Computed values

Formula	Symmetry	System	Functional	Remark	Result	measured
BiFeTe	No. 14	in the FeSbTe lattice	HSEsol	-	calculated energy gap 0.71 eV	-
ordered Ta1.5Nb1.5Sb	No. 25	-	r²SCAN	-	ρ × λ (worst axis) 33.1 ×10⁻¹⁶ Ω m²	-
MgGe2O5	No. 2	native magnesium interstitial (Mg_i)	r²SCAN with HSE06 band edges	further charges may be stable	transition level (2+/0) above E_v 4.04 eV; transition level (2+/0) below E_c 0.62 eV	-
NiBaC2	No. 76	-	r²SCAN+rVV10	-	ρ_calc 5.92 g cm⁻³; formation energy with respect to competing phases 62 meV atom⁻¹; cohesive energy (E_coh) 5.74 eV per atom	-
rock-salt LaTe	Fm-3m	-	MS2	-	formation energy per atom -1.68 eV per atom	formation enthalpy -279.2 kJ/mol (298 K, Knudsen effusion mass spectrometry)
(0001) MoN2 surface	No. 194	N termination above Mo, from the bulk band edges	r²SCAN	-	surface ionization potential 6.72 eV	-
Ho6WO12	R-3	-	r²SCAN	-	G 75 GPa; Young's modulus 195 GPa	-
Al8Ga3La3	No. 71	tin substitutional on gallium (SnGa) (10-fold site), 1 out of 9	DFT-LDA	-	electronic DOS in a window of about ±0.4 eV centered on the Fermi energy 0.359 states/eV per atom	-
Zn2NaKP2	No. 164	-	BLYP	-	calculated smallest direct gap 1.049 eV	-
B8 MgTe	-	ε_[1-100] = -1%, uniaxial	DFT-LDA	-	m_e* 0.26 m₀	-
YScIn2N4	P2/m	+1.2% biaxial strain in the (001) plane	r²SCAN	-	maximum first-shell bond length around nitrogen 2.408 Å; ε_zz (z normal to the (001) plane) -0.602 %	-
Mn5Fe5Ga2	C2/m	-	r²SCAN	-	stiffness matrix element C11 159 GPa; stiffness matrix element C12 98.7 GPa; stiffness matrix element C13 95.9 GPa; stiffness matrix element C22 168 GPa; stiffness matrix element C23 109 GPa; stiffness matrix element C33 134 GPa	-
Co2Si(100) (Pnma) contact to Sb2S3(101) (Pnma)	-	-	r²SCAN+rVV10 with HSE06 band edges	this method failed a lab check: a barrier's change between two metals on one substrate	electron barrier height 0.97 eV; hole barrier height 0.81 eV	-
IrBaO3	No. 194	-	r²SCAN	-	interband ε_2 at 3 eV 0.53; interband ε_2 at 5 eV 1.3	-
CuBi3S5	No. 12	-	HSE06 + SOC	-	intrinsic conductivity per unit relaxation time (σ/τ) along the best-conducting principal axis at T = 300 K 0.0034 ×10¹⁸ per Ω m s; intrinsic conductivity per unit relaxation time (σ/τ) along the best-conducting principal axis at T = 600 K 0.28 ×10¹⁸ per Ω m s; intrinsic conductivity per unit relaxation time (σ/τ) along the best-conducting principal axis at T = 900 K 1.5 ×10¹⁸ per Ω m s; σ_2/τ (undoped, 300 K) 0.0014 ×10¹⁸ per Ω m s; σ_2/τ (undoped, 600 K) 0.12 ×10¹⁸ per Ω m s; σ_2/τ (undoped, 900 K) 0.65 ×10¹⁸ per Ω m s	-
ZnCuPdCa	No. 160	-	r²SCAN	-	V_zz(Zn) 7.95 ×10²¹ V/m²; asymmetry parameter η of the Zn EFG tensor 0.00; unsigned quadrupole coupling constant (QCC) of Zn 23.4 MHz; maximum zinc nuclear quadrupole resonance (NQR) frequency 7.03 MHz	-
Ni2ZrSc	No. 38	-	r²SCAN	-	stiffness matrix element C44 23.4 GPa; stiffness matrix element C55 49.8 GPa; stiffness matrix element C66 55.7 GPa	-
AlTlZnSeTe3	No. 1	-	GGA-PBEsol	-	Hill-averaged shear modulus G_H 16.40 GPa; isotropic Young's modulus in the Voigt–Reuss–Hill (VRH) scheme 41.98 GPa; Poisson's ratio ν_H in the Hill approximation 0.280; longitudinal wave speed c_L in a polycrystal 2.994 km/s; isotropic aggregate V_S 1.656 km/s	-
Sc3CSF	P21/m	-	r²SCAN	-	mean Sc Bader volume 12.6 Å3; mean C Bader volume 17.8 Å3; mean S Bader volume 25.9 Å3; mean F Bader volume 11.6 Å3	-
Rb3Cu2InF9	C2/m	-	r²SCAN	-	calculated energy gap 0.00 eV	-
Cu2CdGe3S8	C2	(100) surface	r²SCAN	-	surface ionization potential 5.93 eV	-
ordered SrGa2.5Al1.5	No. 72	-	r²SCAN	-	unscreened Drude ħω_p 4.26 eV; unscreened plasma energy (minimum over polarisation directions) 2.32 eV; lowest-energy plasmon 12.94 eV; absorptance averaged over the solar spectrum in the opaque limit 39 %; visible light transmittance of a 10 nm film 15 %; width of the energy range where the principal components of Re ε differ in sign 0.18 eV	-
V2RaF6	No. 162	-	r²SCAN+U	-	formation energy per atom -3.35 eV per atom	-
Tb4Fe3B6	C2/m	-	r²SCAN	-	stiffness matrix element C46 -5.8 GPa	-
Ca2InTaO6	P21/c	-	r²SCAN	-	phonon free energy at 50 K 61 meV atom⁻¹; phonon free energy at 100 K 59 meV atom⁻¹; phonon free energy at 200 K 50 meV atom⁻¹; phonon free energy at 298 K 32 meV atom⁻¹; phonon free energy at 600 K -58 meV atom⁻¹; phonon free energy at 1000 K -235 meV atom⁻¹	-
Ru5VNb4	No. 123	-	r²SCAN	-	volume 15.3 Å³ per atom	-
Ba2CuO6H6	No. 14	-	r²SCAN	-	stiffness matrix element C44 38.6 GPa; stiffness matrix element C55 25.1 GPa; stiffness matrix element C66 23.1 GPa; stiffness matrix element C15 -8.3 GPa; stiffness matrix element C25 -5.5 GPa; stiffness matrix element C35 2.3 GPa	-
Tl2SnTeS5	Cmc21	119Sn Mössbauer spectrum	r²SCAN+rVV10	-	chemical isomer shift of tin relative to SnO2 or CaSnO3 1.37 mm/s; tin quadrupole splitting Δ 0.89 mm/s; V_zz(Sn) -10.6 ×10²¹ V/m²; asymmetry parameter η of the Sn EFG tensor 0.33	-
Zn2CuPd4La	No. 166	-	r²SCAN	-	interband ε_2 at 0.5 eV 91; interband ε_2 at 0.75 eV 72; interband ε_2 at 1 eV 42; interband ε_2 at 1.25 eV 24; interband ε_2 at 1.5 eV 23; interband ε_2 at 2 eV 14	-
HfS2/MoTeSe van der Waals heterostructure	-	-	r²SCAN+rVV10 with HSE06 band edges	this method failed a lab check: barrier for holes	VBM of MoTeSe relative to HfS2 1.06 eV	-
NiLaBaS3	No. 63	-	r²SCAN+rVV10	-	electron mass parallel to the b-axis 1.8 m₀; electron effective mass m_e* along the a direction 2.2 m₀; electron effective mass along the c axis 3.8 m₀	-
Cu2OCl2	No. 70	-	r²SCAN	-	volume 17.6 Å³ per atom	volume 17.32 Å³/atom (293 K, diffraction)